Calculated properties

CuZn2AlTe4 (I-42m), In on Zn's site by DD-RSH-CAM => transition level above valence band (+1/-1) 1.93 eV, transition level below conduction band (+1/-1) 0.81 eV
NbNi2TeSe2 (P2_1/m, monoclinic) by r2SCAN+rVV10 => states at the Fermi level per eV per atom of its element (Ni 3d) 0.72, states at the Fermi level per eV per atom of its element (Nb 4d) 0.42, states at the Fermi level per eV per atom of its element (Te 5s) 0.008, states at the Fermi level per eV per atom of its element (Te 5p) 0.36, states at the Fermi level per eV per atom of its element (Se 4p) 0.30
Ca2Pt4AgSb3 (P-4m2, tetragonal) by r2SCAN => colour CIELAB (L*) 73, colour CIELAB (a*) 0.00, colour CIELAB (b*) 3, colour CIELAB (C*) 3
BiMg2MnO6 (R3, rhombohedral) by r2SCAN+U => site moments (Bi) -0.09 μB, site moments (Mn) 2.59 μB
Cd6Te5Se (Cm, monoclinic) by PBEsol => volume 33.1 Å³ per atom
NaBeP (P4/nmm, tetragonal) by r2SCAN => magnetic moment 0.00 μB per atom
RbBaPS4 (Pnma) by r2SCAN+rVV10 => vibrational free energy (50 K) 38 meV/atom, vibrational free energy (100 K) 33 meV/atom, vibrational free energy (200 K) 11 meV/atom, vibrational free energy (298 K) -20 meV/atom, vibrational free energy (600 K) -157 meV/atom, vibrational free energy (1000 K) -397 meV/atom
antiperovskite Ca3PN (Pnma, orthorhombic) by HSE06 => electronic permittivity 6.39, refractive index 2.53, birefringence 0.029, reflectance below the gap 0.187, electronic polarisability 16.0 Å³ per formula unit
ordered In0.5Al0.5P0.75As0.25 (P3m1, trigonal), on the lattice of Ga2Al2P3As by HSE06 => calculated band gap 1.58 eV
La2YPt2AgIn3 (Amm2, orthorhombic) by r2SCAN => field gradient Vzz (La) -5.95 ×10²¹ V/m², field gradient's asymmetry (La) 0.82, quadrupole coupling size (La) 29.7 MHz, highest NQR line (La) 5.90 MHz, field gradient Vzz (Y) 4.16 ×10²¹ V/m², field gradient's asymmetry (Y) 0.46
CuMg30AlO32 (P4/mmm), at 600 K by r2SCAN => lattice thermal conductivity within one 100 nm grain (a) 7.4 W/(m K), lattice thermal conductivity within one 100 nm grain (b) 7.4 W/(m K), lattice thermal conductivity within one 100 nm grain (c) 7.0 W/(m K)
cotunnite-type cadmium difluoride, +3% biaxial strain in the (010) plane, other dimensions held by HSE06 => calculated band gap 4.83 eV; vs measured: unstrained CdF2 (Fm-3m): optical gap = 8.0 eV (reflection spectroscopy)